Simulation summary

DFT (PBEsol) predicts that Si3Ge2Sn (space group I-4m2) has an average volume per atom of 22.9 Å^3/atom.
DFT (r2SCAN) gives triclinic Na3CaTbMo4O16 (space group P-1, no. 2) an average volume per atom of 15.0 Å^3/atom.
r2SCAN+rVV10 gives monoclinic Na7AgPd4Te7Se (space group Cm, no. 8) an average volume per atom of 25.5 Å^3/atom.
DFT (r2SCAN) gives monoclinic AgAsS2 (space group Cc, no. 9) an average volume per atom of 21.3 Å^3/atom. Experimentally, AgAsS2 (R-3) has a volume of 21.44 Å³/atom (diffraction).
DFT (r2SCAN) predicts that rhombohedral HfTa2SiC3 (space group R3m, no. 160) has an average volume per atom of 12.1 Å^3/atom.
DFT (LDA) predicts that rhombohedral SnBiAs2 (space group R3m, no. 160) has an average volume per atom of 25.2 Å^3/atom.
optPBE-vdW predicts that triclinic C10HgMn2O10 (space group P-1, no. 2) (external pressure of 3 GPa) has an average volume per atom of 13.6 Å^3/atom. Experimentally, C10HgMn2O10 (P-1) at ambient pressure has a volume of 16.19 Å³/atom (diffraction).
DFT (r2SCAN) predicts that monoclinic Ag7Zn3 (space group C2/m, no. 12) has an average volume per atom of 16.3 Å^3/atom.
DFT (PBEsol) gives tetragonal Au2MgZnAs2 (space group P-4m2, no. 115) an average volume per atom of 19.5 Å^3/atom.
HSE06+D3(BJ) predicts that trigonal NbPt4Se8Te2 (space group P3m1, no. 156) (external pressure of 2 GPa) has an average volume per atom of 19.7 Å^3/atom.
rVV10 gives monoclinic C2H4O2SSe (space group Pc, no. 7) (ε_[010] = -1%, uniaxial) an average volume per atom of 11.5 Å^3/atom. As measured, unstrained C2H4O2SSe (Pc) has a volume of 11.87 Å³/atom (173 K, diffraction).
DFT (r2SCAN) predicts that monoclinic Cu3AuPd6 (space group C2, no. 5) has an average volume per atom of 14.3 Å^3/atom.
r2SCAN+rVV10 gives trigonal SbSeF (space group P3m1, no. 156) an average volume per atom of 21.2 Å^3/atom.
DFT (r2SCAN) predicts that rhombohedral CaMnHf2Se6 (space group R3, no. 146) has an average volume per atom of 25.2 Å^3/atom.
DFT (LDA) predicts that tetragonal Al2SbBi (space group I-42d, no. 122) has an average volume per atom of 29.7 Å^3/atom.
DFT (r2SCAN) predicts that Re3CoOs (space group Cmcm) has an average volume per atom of 13.8 Å^3/atom.
optPBE-vdW predicts that orthorhombic In2Ga3N2As3 (space group Imm2, no. 44) has an average volume per atom of 20.6 Å^3/atom.
SevenNet-l3i5 (machine-learned potential) gives trigonal AuBiAs (space group P3m1, no. 156) an average volume per atom of 24.6 Å^3/atom.
PET-OMat-S (machine-learned potential) predicts that tetragonal La2PTe (space group P4/mmm, no. 123) has an average volume per atom of 30.9 Å^3/atom.
PET-OMat-S (machine-learned potential) gives rhombohedral Hg4SnSe2Te3 (space group R-3m, no. 166) an average volume per atom of 27.9 Å^3/atom.
r2SCAN+rVV10 predicts that hexagonal Ca3BiI3 (space group P6_3/mmc, no. 194) has an average volume per atom of 38.2 Å^3/atom.
r2SCAN+U predicts that BaYMn2O5 (space group P4/nmm) has an average volume per atom of 13.1 Å^3/atom. Measurements on it find a volume of 13.08 Å³/atom (diffraction).
r2SCAN+U gives sapphire (Al2O3) an average volume per atom of 8.5 Å^3/atom. Measurements on Al2O3 (R-3c) find a volume of 8.49 Å³/atom (diffraction).
SevenNet-0+D3(BJ) (machine-learned potential) gives rhombohedral AlGaPbBr6 (space group R3, no. 146) (ε_[11-20] = -0.5%, uniaxial) an average volume per atom of 32.7 Å^3/atom.